Computed values

According to PBEsol, TiTaCr₄ [F-43m, No. 216] (+1% biaxial strain in the (110) plane) has a lowest optical phonon at the zone centre (negative if imaginary) of 172.1 cm⁻¹.
According to r2SCAN, Zn₃BeSe₄ [I-42m, No. 121] (remark: signs depend on the cell's orientation) has a Pockels coefficient (r63) of 1.70 pm/V and a Pockels coefficient (r41) of 1.69 pm/V.
According to r2SCAN, InGa4Al [C2/m] has a permittivity at 633 nm (ε1) of -44 and a permittivity at 633 nm (ε2) of 35.
According to r2SCAN, Ni₃InSn₅ [C2/m, No. 12] has a field gradient Vzz (In) of -23.4 ×10²¹ V/m², a field gradient's asymmetry (In) of 0.91, a quadrupole coupling size (In) of 437 MHz and a highest NQR line (In) of 67.6 MHz.
At the r2SCAN level, Zr₆IrZn₅ [Cmmm, No. 65] shows a states at the Fermi level per eV per atom of its element (Zr 4d) of 0.70, a states at the Fermi level per eV per atom of its element (Ir 5d) of 0.58 and a states at the Fermi level per eV per atom of its element (Zn 3d) of 0.008.
According to r2SCAN, Y2C electride [R-3m] has a lowest optical phonon at the zone centre (negative if imaginary) of 128.9 cm⁻¹.
At the perturbation theory (r2SCAN) level, BaSnS₃ [Pnma, No. 62] (temperature: 900, bands: hse06, carriers: holes, doping: 19) shows an electronic permittivity, as AMSET was given it of 6.7.
At the r2SCAN+rVV10 level, NiSb₂ (110) [Pnnm] grown on Y₂Si₂O₇ (010) [C2/m] (remark: this method failed a lab check: work of separation) shows a work of separation of 0.78 J/m².
At the r2SCAN level, Na₅ErMo₄O₁₆ [I4₁/a, No. 88] shows a rms displacement along one axis at 298 K (Na) of 0.123 Å, a rms displacement along one axis at 298 K (Er) of 0.079 Å, a rms displacement along one axis at 298 K (Mo) of 0.086 Å and a rms displacement along one axis at 298 K (O) of 0.111 Å.
According to r2SCAN, ScZnSi [Pnma, No. 62] has a states at the Fermi level per eV per atom of its element (Sc 3d) of 1.22, a states at the Fermi level per eV per atom of its element (Zn 3d) of 0.016 and a states at the Fermi level per eV per atom of its element (Si 3p) of 0.12.
At the r2SCAN with spin–orbit coupling level, electrons in Ca(HF2)2 [Fddd] shows a Seebeck coefficient at 900 K (doping 1e+18 per cm³) of -566 μV/K, a Seebeck coefficient at 900 K (doping 1e+19 per cm³) of -369 μV/K and a Seebeck coefficient at 900 K (doping 1e+20 per cm³) of -182 μV/K.
At the r2SCAN level, a (11-20)-oriented surface of ZnGaAsS [R3m, No. 160] (ZnGaAsS termination above ZnGaAsS, from the bulk band edges) shows a surface electron affinity of 3.83 eV.
At the r2SCAN level, a dilute As dopant in MAX-phase Ti₂GaC (remark: it replaces Ga; with a chemical potential of -0.89 eV for the replaced atom) shows a heat of solution from its element of -1.84 eV.
According to r2SCAN+rVV10, antiperovskite Sr3PbO [Pm-3m] has a colour CIELAB (L*) of 66, a colour CIELAB (a*) of 1, a colour CIELAB (b*) of -3 and a colour CIELAB (C*) of 3.
According to WC, RbK₂ReO₄ [I-4, No. 82] (at 15 GPa) has a calculated band gap of 2.16 eV.
At the r2SCAN with spin–orbit coupling level, p-type conduction in lithium ammonium monofluorophosphate [P2₁/c, No. 14] (remark: The holes are so heavy that they may hop rather than move in bands, which the calculation assumes) shows a Seebeck coefficient at 600 K (doping 1e+18 per cm³) of 874 μV/K, a Seebeck coefficient at 600 K (doping 1e+19 per cm³) of 676 μV/K, a Seebeck coefficient at 600 K (doping 1e+20 per cm³) of 477 μV/K and a Seebeck coefficient at 600 K (doping 1e+21 per cm³) of 279 μV/K.
According to r2SCAN, BaNiC [R-3m, No. 166] has a largest atomic moment of 0.83 μB and a size of the spin polarisation at Fermi level of 4 %.
According to PBEsol, a (110)-oriented film of Sc₄PdIn₃ (about 9 Å thick (on the ordered crystal's own axes), with Al for the outermost In) has a mean distance to the nearest neighbour of 2.887 Å, a height between the outermost atoms of 7.020 Å and a distance from a replaced site to the nearest atom of the rest of the film of 2.965 Å.
According to r2SCAN+rVV10, Bi₂MgTe₄ [R-3m, No. 166] has an isochoric specific heat at 298 K of 0.179 J/(g K).
At the r2SCAN level, GdY₁₅O₂₄ [C2, No. 5] shows a mean electron mass of 0.62 electron masses.
According to r2SCAN, LaCuO3 [R-3c] has a mean linear thermal expansion at 300 K of 9.9 ppm/K, a fully quasi harmonic thermal expansion at 300 K of 10.5 ppm/K, a mean Gruneisen parameter at 300 K of 1.71, a thermal pressure at 300 K of 5.0 MPa/K, a zero point swelling of 0.76 % of volume and a volume at 300 K of 11.63 Å³/atom. Measurements on LaCuO3 (R-3c) find a volume of 11.54 Å³/atom (diffraction).
At the rev-vdW-DF2 level, Y2S2Se [Immm] shows a mean electron mass of 0.45 electron masses.
At the r2SCAN level, Sr₃Ge₂O₇ [I4/mmm, No. 139] shows an electronic permittivity of 3.92, an ionic permittivity of 12.9, a refractive index of 1.98, a birefringence of 0.010, a reflectance below the gap of 0.108 and an electronic polarisability of 17.2 Å³ per formula unit.
According to r2SCAN shifted to the HSE06 gap, Bi₂ZnZrO₆ [R3, No. 146] has a refractive index at 589 nm (across c) of 2.40 and a refractive index at 589 nm (along c) of 2.32.